When BaSrMn2O6 (#187) (superlattice with a 1 + 1 repeat) is calculated with DFT (r2SCAN) (remark: doubtful), the directionally averaged hole effective mass (harmonic mean) is 3.117 m_0.

When TaWC (#156) (fixed TaNbC cell) is calculated with DFT-PBEsol, the lowest zone-center optical phonon frequency (negative if imaginary) is 129.1 cm⁻¹, the 300 K lattice-scattering resistivity in the basal plane is 14.13 μΩ·cm, the c-axis electron-phonon resistivity at room temperature is 11.91 μΩ·cm, the electron-phonon mass enhancement parameter λ is 0.368 and the electron mean free path at room temperature is 8.735 nm.

When Tl2Cu2TiTe4 (C222) is calculated with DFT (r2SCAN), the electronic dielectric permittivity εel (r2SCAN meta-GGA) is 11.21.

We ran r2SCAN+rVV10 on YSbBr6 (#149) and found that its D_calc is 4.23 g/cm³, its decomposition energy ΔEd (compound minus competing phases) is 10 meV atom⁻¹ and its atomisation energy per atom is 3.39 eV/atom.

When alpha-cristobalite GeO2 (P41212) is calculated with DFT-PBE, the mean atomic volume is 15.7 Å^3/atom. Measurements on GeO2 (P42/mnm) find a volume of 9.22 Å³/atom (diffraction).

We ran DFT (r2SCAN) on BaSrB2O5 (#2) and found that its D_calc is 4.10 g/cm³ and its atomisation energy per atom is 6.36 eV/atom.

We ran DFT (r2SCAN) on MgAu3 (#194) and found that its electrical resistivity of a square nanowire 8 nm wide at room temperature (r2SCAN) is 16.5 μΩ·cm.

When Ni3PbBiS2 (#166) is calculated with DFT (r2SCAN), the D_calc is 8.64 g/cm³, the atomisation energy per atom is 3.90 eV/atom and the N(EF) is 0.31 per eV per atom.

We ran hybrid DFT (HSE06) on Mg4ScPS4 (Cm) and found that its net magnetization is 0.00 μ_B/atom.

We ran DFT (r2SCAN) on KTi2OTe2 (#123) and found that its net magnetization is 0.00 μ_B/atom.

We ran DFT (r2SCAN) on Ni2BeSi (#194) and found that its mean atomic volume is 10.4 Å^3/atom.

When PbFe2TiO6 (R3) (+1% biaxial strain in the (0001) plane) is calculated with AM05, the largest local magnetic moment (spin contribution) is 3.476 μB.

We ran hybrid DFT (HSE06) on InTaF6 (#225) and found that its formation energy is -3.05 eV/atom.

When Sb3AsO6 (#166) is calculated with an optimally tuned hybrid (PBE-based, with a spin-orbit correction), the min. direct gap minus Eg (optimally tuned hybrid DFT) is 0.22 eV.

We ran DFT-PBEsol on TiTaAl2 (#139) and found that its a is 3.958 Å, its c is 8.154 Å, its D_calc is 7.351 g/cm³ and its mean nearest-neighbour (NN) spacing is 2.799 Å.

We ran SevenNet-0 (machine-learned potential) on NbMo2Al (#123) (remark: doubtful: it relaxed to a cell whose proportions differ from the given one's by over 8%) and found that its lowest zone-center optical phonon frequency (negative if imaginary) is 106.3 cm⁻¹.

We ran r2SCAN+rVV10 on NaAg2SbS4 (#23) and found that its computed VBM–CBM gap is 0.25 eV.

We ran DFT (r2SCAN) on CeTaN3 (#99) and found that its mean atomic volume is 14.2 Å^3/atom.

We ran DFT-PBE on Ru3Pt (#187) and found that its electronic density of states near the Fermi level (within about 0.2 eV) is 0.841 states/eV per atom and its ⟨vF⟩ is 4.875 10⁵ m/s.

When RaBa (#221) is calculated with DFT (r2SCAN), the minimum directional plasma frequency is 2.93 eV, the ωp (maximum over directions) is 2.93 eV, the root mean square Fermi velocity is 4.61 10⁵ m/s, the resistivity–MFP product is 27.1 10⁻¹⁶ Ω m², the ρλ along the best axis is 27.1 10⁻¹⁶ Ω m² and the highest ρλ among the transport axes is 27.1 10⁻¹⁶ Ω m².

We ran SCAN on Sr2TiSnO6 (#123) and found that its computed VBM–CBM gap is 3.30 eV.

When zircon-type LuPO4 is calculated with HSE06@PBE, the computed VBM–CBM gap is 8.00 eV. In experiments on it, the band gap is 8.27 eV (approximate).

When θ-Al2O3 is calculated with DFT (r2SCAN), the D_calc is 3.62 g/cm³, the decomposition energy ΔEd (compound minus competing phases) is 20 meV atom⁻¹ and the atomisation energy per atom is 6.43 eV/atom. When it is measured, the density is 3.56 g/cm³ (θ, monoclinic). When Al2O3 (phase not stated) is measured, the cohesive energy is 728.32 kcal/mol (0 K).

When VO(AsO4) (#62) is calculated with DFT (r2SCAN), the D_calc is 3.77 g/cm³, the decomposition energy ΔEd (compound minus competing phases) is -18 meV atom⁻¹ and the atomisation energy per atom is 4.97 eV/atom.

We ran DFT (r2SCAN) on NiPtAl2 (#123) and found that its D_calc is 9.68 g/cm³, its decomposition energy ΔEd (compound minus competing phases) is 73 meV atom⁻¹, its atomisation energy per atom is 5.20 eV/atom and its N(EF) is 0.40 per eV per atom.

We ran PBE0@PBE on substitutional N on the O site (next to 2 Al and 2 In) in InAlO3 (#155) (16.7% N-doped) and found that its computed highest occupied to lowest unoccupied eigenvalue gap is 2.149 eV, its cell spin magnetic moment is 1 μB and its largest local magnetic moment (spin contribution) is 0.258 μB.

When MnNiSbAs (#156) is calculated with DFT (r2SCAN), the formation energy is -0.25 eV/atom.

We ran DFT (r2SCAN) on La3Sn3Ge2 (#63) and found that its D_calc is 6.99 g/cm³, its atomisation energy per atom is 4.42 eV/atom and its N(EF) is 0.657 per eV per atom.

When MnRhGe (#46) is calculated with DFT (r2SCAN), the D_calc is 8.68 g/cm³, the decomposition energy ΔEd (compound minus competing phases) is -81 meV atom⁻¹, the atomisation energy per atom is 4.71 eV/atom and the N(EF) is 0.37 per eV per atom.

When TbNiPdP2 (I-4m2) is calculated with PBEsol, at 300 K with vibrations, the atomic volume at room temperature with phonon contributions (PBEsol) is 15.13 Å^3/atom.

When CoRh2Zn (#225) (double counting: fixed, kelvin: 600) is calculated with PBEsol+DMFT at 600 K with a fixed double counting, paramagnetic, the Eg (DMFT, paramagnetic) is 0.0 eV, the maximum persistent local magnetic moment along one axis in the paramagnetic state (DMFT) is 1.9 μB and the max. local √⟨m_z²⟩ (DMFT) is 2.08 μB.

We ran r2SCAN, of the electrons alone, at long wavelengths on NaSc(SO4)2 (P3) and found that its double refraction is 0.064 and its refractive index (RI) is 1.550. Measurements on NaSc(SO4)2 (β) find a refractive index of 1.569 (single crystal, at 589 nm, greatest principal value).